First-principles data

Calculations on S5Sc4Tb in P63/mmc with r2SCAN yield a calculated density of 4.45 g/cc, an E_hull (compound itself excluded from the hull) of 43 meV atom⁻¹ and a DOS at the Fermi level of 0.47 per eV per atom.
With PBE, we obtain for B2BaS4 in Cc a magnetic moment of 0.00 μB/atom.
With r2SCAN, we obtain for a neutral Ru-on-Ti antisite in TiNbRu4Al2 in R-3m (32-atom cell) (remark: doubtful) a density of states N(E) averaged over approximately EF ± 0.4 eV of 0.449 states/eV per atom.
As measured, CuSe (P63/mmc) has a volume of 19.31 Å³/atom (diffraction). With r2SCAN+rVV10, we obtain for CuSe in Pa-3 a volume per atom of 18.2 Å³/atom.